Formula	Symmetry	Theory	Result	experimental value
intermetallic Rh8Zn	I4/mmm	r2SCAN	Curie temperature TC 178 K; magnetic transition temperature (MFA) 261 K; Weiss temperature θW 257 K; bandwidth of the spin-wave dispersion 522 meV	-
magnesium scandium vanadium oxide MgSc2V2O8	C2	r²SCAN+U	Curie temperature TC 9.1 K; magnetic transition temperature (MFA) 21 K; Weiss temperature θW 21 K; bandwidth of the spin-wave dispersion 20 meV; quadratic spin-wave dispersion coefficient 12 meV Å²; exchange stiffness parameter 0.06 pJ/m	-
yttrium cobalt germanide Y12Co6Ge	Im-3	r2SCAN	Curie temperature TC 193 K; magnetic transition temperature (MFA) 341 K; Weiss temperature θW 341 K	-
europium copper phosphide EuCuP	P63/mmc	r²SCAN+U	Curie temperature TC 45 K	Curie temperature = 31 K (for Eu, roughly, of the Eu moments, from the specific heat, on a single crystal)
PaV3O6	R3	r2SCAN	Curie temperature TC 235 K; magnetic transition temperature (MFA) 325 K; Weiss temperature θW -189 K; bandwidth of the spin-wave dispersion 99 meV; quadratic spin-wave dispersion coefficient 474 meV Å²; exchange stiffness parameter 3.2 pJ/m	-
intermetallic RhPd4Pt3	Pmm2	r2SCAN	Curie temperature TC 447 K; magnetic transition temperature (MFA) 748 K; Weiss temperature θW 634 K; bandwidth of the spin-wave dispersion 956 meV	-
VHBr4	C2/c	r²SCAN+U+rVV10	Curie temperature TC 11 K; magnetic transition temperature (MFA) 77 K; Weiss temperature θW 77 K; bandwidth of the spin-wave dispersion 41 meV	-
C3H9Cl2CuNO2	P21/c	r²SCAN+rVV10	Curie temperature TC 1.1 K; magnetic transition temperature (MFA) 2.8 K; Weiss temperature θW 2.8 K; bandwidth of the spin-wave dispersion 2.9 meV	-
Zr2Cr3Fe	C2/m	r2SCAN	Curie temperature TC 1180 K; magnetic transition temperature (MFA) 2040 K; bandwidth of the spin-wave dispersion 656 meV	-
MnIn2SbO8	Cmmm	r2SCAN	Curie temperature TC 99 K; magnetic transition temperature (MFA) 130 K; Weiss temperature θW 130 K; bandwidth of the spin-wave dispersion 54 meV	-
LiBa2OsO6	Fm-3m	r2SCAN	Curie temperature TC 112 K; magnetic transition temperature (MFA) 197 K; Weiss temperature θW 197 K; bandwidth of the spin-wave dispersion 177 meV	Curie-Weiss temperature = -40 K (double perovskite)
Cs2IrI2Br4	I4/mmm	r2SCAN	Curie temperature TC 95 K; magnetic transition temperature (MFA) 124 K; Weiss temperature θW 124 K; bandwidth of the spin-wave dispersion 135 meV	-